crystal, space group, system, method, remark, result, measured
fluorite-type PtGa2, Fm-3m, at 4 GPa, DFT-PBEsol, -, average DOS within approximately ±0.2 eV of the Fermi level 0.362 states/eV per atom; mean Fermi speed 11.02 10⁵ m/s; direction-averaged Drude plasma frequency 8.426 eV; direction-averaged resistivity scaling figure of merit (ρ_0λ) 7.946 10⁻¹⁶ Ω m², -
zinc blende aluminum phosphide, "F-43m, #216", -, DFT-PBEsol, -, ρ 2.355 g/cm3; mean distance to the closest neighbouring atom 2.368 Å; lattice parameter a 5.468 Å; ⟨d⟩ from the P site to its 4 NNs 2.368 Å, "density = 2.36 g/cm³ (sphalerite, X-ray density), a = 5.467 Å"
BiAlWO6, "P3, #143", -, DFT-r2SCAN, -, ρ 7.60 g/cm3; ΔE vs. competing phases 31 meV/atom; atomization energy per atom 5.76 eV/atom, -
NaFeSiF7, "Imma, #74", -, DFT-r2SCAN, -, calculated energy gap 1.44 eV, -
LiF (lithium fluoride), -, external pressure of 15 GPa, DFT-PBEsol, without LO-TO splitting, top zone-centre optical mode 444 cm^-1, LiF (Fm-3m) at ambient pressure: highest zone-centre phonon = 305.2 cm⁻¹
MoRu2Al, "Fm-3m, #225", -, DFT-r2SCAN, -, lowest optical-branch frequency at the BZ center (negative for an imaginary mode) 158.5 cm^-1, -
rock salt scandium nitride, "Fm-3m, #225", -, WC, without LO-TO splitting, top zone-centre optical mode 312 cm^-1, "ScN (Fm-3m): highest zone-centre phonon = 340.7 cm⁻¹ (film, spectroscopic ellipsometry)"
Mn3Se4, "I-42m, #121", -, DFT-r2SCAN, -, average volume per atom 25.2 Å^3/atom, -
SnP2S6, "R3, #146", -, r2SCAN+rVV10, -, static ε_r 10.0, -
WBe2, "Fd-3m, #227", -, DFT-PBEsol, -, phonon contribution to the resistivity at T = 300 K along the best-conducting axis 11.77 μΩ cm; ratio of the resistivity along the least conductive direction to that along the most conductive 1.00; phonon-limited electrical resistivity at 77 K from the Ziman formula 1.12 μΩ cm; phonon-limited temperature coefficient of resistivity α (300 K) 0.44 % per K; Drude scattering time τ at 300 K 39.7 fs; plasma frequency (PBEsol) 3.24 eV, -
Li2SrCd3, "P6/mmm, #191", -, DFT-r2SCAN, -, E_f -0.26 eV/atom, -
CoO(OH) (cobalt oxyhydroxide), "P3m1, #156", -, r2SCAN+rVV10, -, E_f -1.24 eV/atom, -
Zr3Ir3PbBi2, "Imm2, #44", -, DFT-r2SCAN, -, average volume per atom 22.3 Å^3/atom, -
Na2MgIn4, I4/mmm, -, DFT-r2SCAN, -, magnetic moment per atom 0.00 μB/atom, -
Li3LaBi2, "P-3m1, #164", -, DFT-r2SCAN, -, shear modulus 28.8 GPa; E 69 GPa, -
Na2CdSn, "P4/nmm, #129", -, r2SCAN with spin-orbit coupling, -, "signed inversion gap at the r2SCAN level (positive if normal, negative if inverted) 0.14 eV", -
Zr5RuSb3, "P6_3/mcm, #193", -, DFT-r2SCAN, -, ρ 7.98 g/cm3; ΔE vs. competing phases 55 meV/atom; atomization energy per atom 5.43 eV/atom; total DOS at the Fermi energy 0.94 per eV per atom, -
Zr2Ag, I4/mmm, "+1.5% biaxial strain in the (001) plane, other dimensions held", DFT-PBEsol, -, "average DOS within approximately ±0.2 eV of the Fermi level 0.605 states/eV per atom; mean Fermi speed 4.100 10⁵ m/s; direction-averaged Drude plasma frequency 3.917 eV; unscreened plasma energy in the basal plane 3.742 eV; bare c-axis plasma frequency ω_p,c 4.244 eV; direction-averaged resistivity scaling figure of merit (ρ_0λ) 15.80 10⁻¹⁶ Ω m²", -
Pd5Cu10Sn3, "I4mm, #107", -, DFT-r2SCAN, -, ρ 9.81 g/cm3; atomization energy per atom 3.99 eV/atom; total DOS at the Fermi energy 0.339 per eV per atom, -
BiTeF, "R-3m, #166", -, r2SCAN+rVV10, -, ρ 7.43 g/cm3; ΔE vs. competing phases 83 meV/atom; atomization energy per atom 3.23 eV/atom, -
Ti2Cu, "I4/mmm, #139", -, "phonons alone in r2SCAN, at 300 K", -, electron mean free path at 300 K 7.2 nm, -
post-perovskite NaOsO3, -, -, DFT-r2SCAN, -, E_f -1.39 eV/atom, -
BeSnB2O5, "P2_1/c, #14", temperature: 300, DFT-r2SCAN, -, "lattice contribution to the thermal conductivity at 300 K, maximized over direction (Boltzmann equation, r2SCAN functional) 6.17 W m-1 K-1; direction-averaged phonon thermal conductivity of the isotopically pure crystal at 300 K from the Boltzmann transport equation with r2SCAN 3.96 W m-1 K-1; four-phonon scattering fraction for heat-carrying modes at 300 K from the Boltzmann transport equation with r2SCAN 9 %; mean free path above which phonons carry half of the heat at 300 K (Boltzmann transport, r²SCAN) 9.4 nm", -
xenotime YPO4, I41/amd, temperature: 300, "Boltzmann equation in PET-MAD, on a structure that the potential relaxed and DFT didn't", -, "fractional contribution of the wave-like channel to κ_ph at T = 300 K from the BTE using a machine-learning potential (MLP) 2 %; relative contribution of four-phonon processes to the scattering of heat-carrying modes at 300 K, from the Boltzmann transport equation with a machine-learned potential 6 %; phonon MFP at 50% of cumulative κ_L at 300 K from the Boltzmann transport equation with an MLIP 41.7 nm", -
Li2ZnGe3, "P3m1, #156", -, DFT-r2SCAN, -, shear modulus 33 GPa; E 83 GPa, -
Cs2InAlH6, "C2/m, #12", "gap: HSE06, wavelength: 589, thickness: 500", DFT-r2SCAN, -, calculated Kane energy E_P of the lowest direct interband transition 5.77 eV, -
YCu, "Pm-3m, #221", -, DFT-r2SCAN, -, average volume per atom 20.8 Å^3/atom, -
NaLi2Pd4H, "I4mm, #107", -, DFT-r2SCAN, -, average volume per atom 13.2 Å^3/atom, -
Hg(IO3)2, P21/c, -, r2SCAN+D4, -, magnetic moment per atom 0.00 μB/atom, -
Co3Cu, C2/m, -, DFT-PBEsol, -, lattice parameter a 4.257 Å; cell parameter along the b axis 2.457 Å; cell parameter along the c axis 8.238 Å; ρ 9.404 g/cm3; mean distance to the closest neighbouring atom 2.434 Å; average distance from Co to its 12 nearest neighbors 2.459 Å, -
L12 PtCu3, -, -1.2% uniaxial deformation along [001], MEAM (force field), -, lowest optical-branch frequency at the BZ center (negative for an imaginary mode) 106.6 cm^-1, -
AlN (aluminum nitride), -, -, PBEsol on HSE06 bands with spin–orbit coupling, -, "isotropically averaged electron mobility μ_e at 300 K 794.8 cm2/V·s; μ_n (⊥ c, T = 300 K) 917.5 cm2/V·s; electron mobility μ_e in the c direction at 300 K 549.3 cm2/V·s; orientation-averaged mobility of holes at 300 K 68.89 cm2/V·s; hole mobility in the ab plane at 300 K 26.64 cm2/V·s; hole mobility along the c axis at 300 K 153.4 cm2/V·s", "electron mobility = 426 cm²/(V s), electron mobility = 425 cm²/(V s), hole mobility = 14 cm²/(V s) (wurtzite, highest value), hole mobility = 14 cm²/(V s) (298 K)"